DFT results

r²SCAN run on layered perovskite Ti4La4BaO15 finished: static dielectric constant = 84.7; vs experiment: static permittivity = 44.4 (ceramic, microwave frequency, 98.4% dense)
r2SCAN+U run on triclinic SnFeF4 (space group P-1) finished: energy above hull = 19 meV/atom, density = 4.98 g/cm³, formation energy with spin-orbit coupling = -2.454 eV/atom
r2SCAN+D3(BJ) run on rhombohedral PtSnTiS6 (space group R3) finished: lowest optical phonon at the zone centre (negative if imaginary) = -32.14 cm⁻¹
r2SCAN+rVV10 with HSE06 band edges run on MgHgCd2Se4 (space group I-42m), interstitial H, in the growth that favours it most finished: formation energy with Fermi level in mid gap = 1.13 eV
r²SCAN run on tetragonal GaMn3Ti4 (space group P4/mmm) finished: density = 6.27 g/cm³
r2SCAN+rVV10 run on film of cubic LaN (100) on orthorhombic Ta3N5 (110) finished: work of separation = 1.63 J/m², shortest distance across = 2.02 Å, interface dipole = -2.64 eV
GGA-PBEsol run on monoclinic Ti4ScN4 (space group C2/m), dilute solid solution of copper finished: heat of solution of Cu = 2.98 eV, heat of solution of Cu at saturation = 3.12 eV, change of volume by one atom of Cu = 0.6 Å³, excess of the heat at saturation over that from the element = 0.14 eV
r²SCAN run on tetragonal SnLa2Se (space group I41/amd) finished: work of adhesion to Ag(001) by r2SCAN = 1.11 J/m², energy of the interface with Ag(001) by r2SCAN = 0.47 J/m², wetting ratio with Ag(001) by r2SCAN = 0.55
GGA-PBEsol run on CaBaTi2O6 (space group Amm2) (remark: doubtful: two programs disagree under PBEsol) finished: bulk modulus = 103 GPa
r2SCAN+rVV10 run on monoclinic Zr2URb2Se6 (space group C2/m) finished: sizes of spin moments (with spin-orbit coupling, U) = 2.28 μB, sizes of spin moments (with spin-orbit coupling, Zr) = 0.33 μB, net spin moment (with spin-orbit coupling) = 3.81 μB per formula unit
r²SCAN run on CaC2-type LuC2 finished: plasma energy = 7.4 eV, root mean square Fermi speed = 1.10 ×10⁶ m/s, states of both spins at Fermi level = 0.22 per eV per atom, electron phonon coupling lambda = 0.61, transport electron phonon coupling = 0.74, phonon energy below which half of the transport coupling lies = 11 meV
HSE06 with spin–orbit coupling run on zircon-type HfSiO4, conduction electrons finished: Seebeck coefficient at 900 K (doping 1e+18 per cm³) = -846 μV/K, Seebeck coefficient at 900 K (doping 1e+19 per cm³) = -648 μV/K, Seebeck coefficient at 900 K (doping 1e+20 per cm³) = -449 μV/K, Seebeck coefficient at 900 K (doping 1e+21 per cm³) = -250 μV/K
r2SCANh run on BGO (Bi4Ge3O12) (remark: without LO-TO splitting) finished: highest zone-center phonon = 833 cm⁻¹; vs experiment: highest zone-centre phonon = 816 cm⁻¹ (cubic eulytite, single crystal, 300 K, polarized Raman)
r²SCAN run on tetragonal ZnPdBaSi2 (space group I-4m2) finished: quadrupole coupling size (Pd) = 6.29 MHz, highest NQR line (Pd) = 1.89 MHz, field gradient Vzz (Zn) = -1.07 ×10²¹ V/m², field gradient's asymmetry (Zn) = 0.00, quadrupole coupling size (Zn) = 3.14 MHz, highest NQR line (Zn) = 0.943 MHz
r²SCAN run on cubic TaLi3Se4(100) surface (space group I-43m) finished: surface energy = 0.18 J/m²
r2SCAN+rVV10 with HSE06 band edges run on triclinic Bi4O7 (010) on top of InSe (0001) (P-6m2) finished: valence offset (film less substrate) = 0.545 eV, conduction offset (film less substrate) = 1.53 eV
GGA-PBEsol run on Ca2AgCu2 (space group C2/c), (010) surface, 8.4 Å film finished: work function = 3.16 eV
r2SCAN+rVV10 with HSE06 band edges run on Ir (001) on a baddeleyite-type HfO2 (−111) substrate finished: electron barrier = 2.69 eV
r2SCAN+U run on SmCrTeO6 (space group P-31c) finished: net moment without 4f moments = 0.00 μB per formula unit
HSE run on rock-salt MgO, fluorine dopant on an oxygen site next to a lithium dopant on a magnesium site finished: binding energy (positive if they attract) (Fermi level at the valence band's top) = 0.36 eV, binding energy (positive if they attract) (Fermi level at mid-gap) = 0.77 eV, binding energy (positive if they attract) (Fermi level at the conduction band's bottom) = 0.77 eV, binding energy (positive if they attract) (between neutral defects) = 6.93 eV
r2SCAN with spin–orbit coupling run on orthorhombic PtNiFeTi (space group Pmmm) finished: orbital moments (spins along c, Pt) = 0.035 μB
RPBE run on rock-salt CsH (space group Fm-3m) finished: isotropic shear modulus = 5.78 GPa, isotropic Young's modulus = 13.8 GPa, isotropic Poisson's ratio = 0.190, elastic constant C11 = 14.9 GPa, elastic constant C12 = 3.6 GPa, elastic constant C13 = 3.6 GPa
r2SCAN+rVV10 run on orthorhombic Sn2K2RbBr7 (space group Imm2) finished: nearest neighbours (Sn–Br) = 2.67 Å, nearest neighbours (K–Br) = 3.04 Å, nearest neighbours (Rb–Br) = 3.72 Å
r2SCAN+rVV10 run on Sr4SbBr5 (space group Immm) finished: mean Bader basin volume (Sr) = 20.5 Å³, mean Bader basin volume (Sb) = 53.5 Å³, mean Bader basin volume (Br) = 42.5 Å³